DFT results

At the r²SCAN+rVV10 level, the rubidium cadmium bromide (001) surface in Pnma, No. 62 (top layer Br, then Cd) shows an outer atoms move out from slab middle (Br) of -0.91 Å. At the DFT-HSE06 level, Pd2FeSe2 in Ibam, No. 72 (ε_[010] = -2.4%, uniaxial) shows a calculated band gap of 0.00 eV. According to PET-MAD-S 1.6 (machine-learned potential), Nb2PdS3Se3 in Cm, No. 8 (remark: doubtful: it includes the strain energy of another functional's geometry) has a formation energy of -0.90 eV per atom. According to DFT-r2SCAN, the dicopper trioxide (110) surface in Cmmm, No. 65 (top layer O, then 2 Cu) has a work function of 5.93 eV. At the DFT-r2SCAN level, Ag2Cu3Pd6 in R-3m, No. 166 shows a colour CIELAB (L*) of 83, a colour CIELAB (a*) of 1, a colour CIELAB (b*) of 4 and a colour CIELAB (C*) of 4. According to r²SCAN+D3(BJ), C16H11IO in P1 has a formation energy of -0.08 eV per atom. At the r²SCAN and r²SCAN+rVV10 level, Zn(NH3)CO3 in Pna21, No. 33 (remark: signs depend on the cell's orientation) shows an electrons' part of the Pockels coefficient (r42) of -0.48 pm/V, an electrons' part of the Pockels coefficient (r33) of -0.26 pm/V, an electrons' part of the Pockels coefficient (r23) of -0.44 pm/V, an electrons' part of the Pockels coefficient (r13) of 0.33 pm/V and an electrons' part of the Pockels coefficient (r51) of 0.37 pm/V. According to DFT-r2SCAN, Sc2Ca2O5 in C2/m, No. 12 has a density of 3.550 g/cm³, a mean distance to the nearest neighbour of 2.132 Å, a lattice constant a of 11.20 Å, a lattice constant b of 3.944 Å, a lattice constant c of 6.495 Å and a β of the conventional cell of 125.4 °. According to optB88-vdW, BiHgBaRb in F-43m, No. 216 has a calculated band gap of 0.69 eV. According to r²SCAN+rVV10, amorphous Ta20.4Hf9.6O70.1 (remark: a learned potential made the glass; this method failed its lab check; its conductivities tend to be low) has a Allen-Feldman thermal conductivity (600 K) of 0.783 W/(m K). According to r²SCAN+rVV10, a neutral missing Bi atom (VBi) in Bi4Au3Pr3 in I-43d, No. 220 (Bi-rich limit) (remark: ends as Au on Bi's site beside a vacancy of Au) has a unrelaxed formation energy of 2.75 eV. According to anisotropic Eliashberg theory in r²SCAN, Lu3CO2 in C2/c, No. 15 has a superconducting temperature by anisotropic Eliashberg theory in r2SCAN of 0.1 K. At the r²SCAN+rVV10 level, PaInTlBr6 in P-31c, No. 163 shows an electrons per atom (filled shells, Tl 6s) of 2.0, a band centre from the valence band top (filled shells, Tl 6s) of -5.15 eV, an electrons per atom (filled shells, Tl 6p) of 0.7, an electrons per atom (filled shells, In 5s) of 2.0, a band centre from the valence band top (filled shells, In 5s) of -3.17 eV and an electrons per atom (filled shells, In 5p) of 0.8. According to DFT-r2SCAN, copper indium diselenide in I-42m, No. 121 has a mean electron effective mass of 0.26 electron masses. Experimentally, CuInSe2 (I-42d) has an electron mass of 0.09 m_e (approximate). According to DFT-HSE06, CoAgP2S6 in C2, No. 5 has a calculated band gap of 1.27 eV. According to DFT-HSE06, V7Al in Cmmm has a calculated band gap of 0.00 eV. At the DFT-r2SCAN level, SmAsO4 in I41/a shows an electron Frohlich coupling of 2.03, an electron polaron binding of 124 meV, an electron polaron mass of 0.70 m_e, a hole Frohlich coupling of 5.84 and a mean longitudinal polar phonon of 59 meV. According to r²SCAN+rVV10 with HSE06 band edges, NaF(100)/CsH(100) has a valence offset (film less substrate) of -4.08 eV and a conduction offset (film less substrate) of 1.53 eV. At the HSE06+SOC level, mobile electrons in cobalt diantimonide in Pnnm, No. 58 shows a Seebeck coefficient at 300 K (doping 1e+18 per cm³) of 0 μV/K, a Seebeck coefficient at 300 K (doping 1e+19 per cm³) of 0 μV/K, a Seebeck coefficient at 300 K (doping 1e+20 per cm³) of 0 μV/K and a Seebeck coefficient at 300 K (doping 1e+21 per cm³) of -1 μV/K. At the r²SCAN+U+rVV10 level, MnHCl4 in C2/c shows an energy above hull of 63 meV/atom and a density of 2.28 g/cm³. At the DFT (LDA) level, In3Al2P5 in R3m (-3% biaxial strain in the (11-20) plane) shows a calculated band gap of 0.64 eV. Measurements on In3Al2P5 (alloy, P63mc) find a band gap of 2.23 eV (nanostructure, 300 K, photoluminescence). According to r²SCAN+rVV10, Pb2TlKCl6 in R3, No. 146 has an electron density of states mass of 7.5 m_e, an effective density of conduction states at 300 K of 5.1e+20 per cm³, a distance to the next conduction band of 0.05 eV, a hole mass of 0.76 m_e, a hole density of states mass of 0.73 m_e and an effective density of valence states at 300 K of 1.6e+19 per cm³. At the r²SCAN+rVV10 with HSE06 band edges level, NaInS2(10-14) covered by CoS2(100) (remark: this method failed a lab check: a barrier's change between two metals on one substrate) shows an electron barrier of 1.28 eV and a hole barrier of 1.53 eV. At the r²SCAN+SOC level, electrons in UB2O6 in C2/c (remark: The electrons are so heavy that they may hop rather than move in bands, which the calculation assumes) shows a Seebeck coefficient at 900 K (doping 1e+18 per cm³) of -939 μV/K, a Seebeck coefficient at 900 K (doping 1e+19 per cm³) of -741 μV/K, a Seebeck coefficient at 900 K (doping 1e+20 per cm³) of -542 μV/K and a Seebeck coefficient at 900 K (doping 1e+21 per cm³) of -342 μV/K.